Computed values

ZrRu6Al5 in Immm was studied in r2SCAN, where its elastic tensor component C11 equals 351 GPa, its elastic tensor component C12 equals 152 GPa, its elastic tensor component C13 equals 130 GPa, its elastic tensor component C22 equals 347 GPa, its elastic tensor component C23 equals 150 GPa and its elastic tensor component C33 equals 361 GPa. Within PBE0, Al2BP3 in P3m1 is found to have a computed VBM–CBM gap of 2.47 eV. I-42d AgAlTe2(110) on I-42d AgGaTe2(110) was studied in r²SCAN+rVV10 with dielectric-dependent hybrid r²SCAN band edges (remark: not checked against measurements), where its valence-band edge of the film above that of the substrate equals -0.35 eV and its conduction-band edge of the film above that of the substrate equals 0.78 eV. Within r2SCAN, Y2Pt2BiSb in Pm is found to have a V/N of 24.4 Å³/atom. Within HSE06, Ca4Al6WO16 in I-43m is found to have a computed VBM–CBM gap of 5.54 eV. Al on Si's site in LiGaSi2O6 in C2/c was studied in r²SCAN with HSE06 band edges (remark: The perfect crystal gains by a distortion that a defect or a carrier set off in another calculation, so it is probably unstable at 0 K, and these numbers are for the undistorted form), where its 0–0 transition energy for electron capture starting from charge state 0 equals 4.97 eV, its lattice reorganization energy λ (e⁻ capture, initial q = 0) equals 1.46 eV, its average phonon energy for electron capture in charge state 0 equals 69 meV, its lower bound on the Huang–Rhys factor S for electron capture in charge state 0 equals 21.3 and its photoluminescence peak energy for radiative recombination of a conduction-band electron with the defect in charge state 0 equals 3.51 eV. Cs2AgAuCl6 in I4/mmm (+2.4% uniaxial strain along [001]) was studied in LDA, where its V/N equals 26.8 Å³/atom. In the lab, unstrained Cs2AgAuCl6 (I4/mmm) shows a volume of 29.98 Å³/atom (diffraction). Within r2SCAN, Cs2GaH3P4O14 in P21/c is found to have an abs(C_Q) for Ga of 5.45 MHz and a highest NQR transition frequency for Ga of 2.82 MHz. Within r²SCAN+rVV10 with HSE06 band edges, the Pb(111)–SnO2-terminated BaSnO3(001) (cubic perovskite structure) interface is found to have a Schottky barrier height for electrons of 0.0542 eV. Within HSE06, Ba3Hg2Cd2As4 in P-3m1 is found to have a V/N of 29.2 Å³/atom. Within r2SCAN, La3Ni2In4 in C2/m is found to have a N(E_F) of 0.43 per eV per atom. Sr3Ir2Ge4 in C2/m was studied in r2SCAN, where its DOS(E_F) (with SOC) equals 0.41 per eV per atom. BaNb2N4 in Cc was studied in r2SCAN, where its electron effective mass m_e* along the b direction equals 1.3 m_e, its conduction-band effective mass 13° off the bc-plane normal equals 1.6 m_e and its electron effective mass along a direction 13° from [001] equals 4.0 m_e. Within r²SCAN+U, BaNp2F11 in Ima2 is found to have a Bader partial charge averaged over Ba sites of 1.79 e, a Bader partial charge averaged over Np sites of 2.98 e and a Bader partial charge averaged over F sites of -0.70 e. Mobile electrons in BiMgO3 in Pnma was studied in HSE06+SOC, where its thermopower at 300 K for a doping level of 1e+18 cm⁻³ equals 7 μV K⁻¹, its thermopower at 300 K for a doping level of 1e+19 cm⁻³ equals 6 μV K⁻¹, its thermopower at 300 K for a doping level of 1e+20 cm⁻³ equals -7 μV K⁻¹ and its thermopower at 300 K for a doping level of 1e+21 cm⁻³ equals -38 μV K⁻¹. Within r2SCAN, Ag2BiO3 in Pnna is found to have a Bader partial charge averaged over Ag sites of 0.56 e, a Bader partial charge averaged over Bi sites of 2.22 e and a Bader partial charge averaged over O sites of -1.11 e. Within r²SCAN+D3(BJ), P in Pm-3m (at 2.5 GPa) is found to have a V/N of 13.8 Å³/atom. Experiment gives P (Cmce) at ambient pressure a volume of 19.03 Å³/atom (293 K, diffraction). Within r2SCAN, MgPd2In2 in P4/mbm is found to have an interband ε_2 at 0.5 eV of 26, an interband ε_2 at 0.75 eV of 16, an interband ε_2 at 1 eV of 13, an interband ε_2 at 1.25 eV of 26, an interband ε_2 at 1.5 eV of 34 and an interband ε_2 at 2 eV of 28. BaRuOF4 in Pbcm was studied in r2SCAN, where its Pugh ratio (K/G) equals 2.18, its speed of longitudinal sound waves equals 4.22 km/s, its speed of sound (transverse waves) equals 2.25 km/s, its average sound speed v_avg equals 2.51 km/s, its Θ_D equals 310 K and its κ_min equals 0.83 W/(m·K). the I-42d MgGeAs2(110)/I-42d CdGeAs2(110) interface was studied in r²SCAN+rVV10 (remark: not checked against measurements), where its valence-band edge of the film above that of the substrate equals -0.34 eV and its conduction-band edge of the film above that of the substrate equals 0.76 eV. NiPd4Au3 in I4/mmm was studied in r2SCAN, where its net magnetization equals 0.21 μB per atom. molybdenum tribromide in Pmmn was studied in revTPSS (remark: it relaxed far from the starting structure; in its own antiferromagnetic order), where its net magnetization equals 0.00 μB per atom. Within r²SCAN+SOC, free holes in Sr4RhTaO8 in Cmmm is found to have a maximum power factor divided by relaxation time at 300 K of 10 ×10¹⁰ W/(m K² s), a maximum power factor divided by relaxation time at 600 K of 15 ×10¹⁰ W/(m K² s) and a maximum power factor divided by relaxation time at 900 K of 16 ×10¹⁰ W/(m K² s). Au2TeS in Cm (T/K = 600) was studied in r²SCAN+rVV10, where its third-order anharmonic force in classically sampled thermal configurations as a percent of the harmonic force equals 29, its four-phonon share of heat-carrying phonon scattering in per cent equals 28 and its wave-like tunneling share of κ_L in percent equals 2.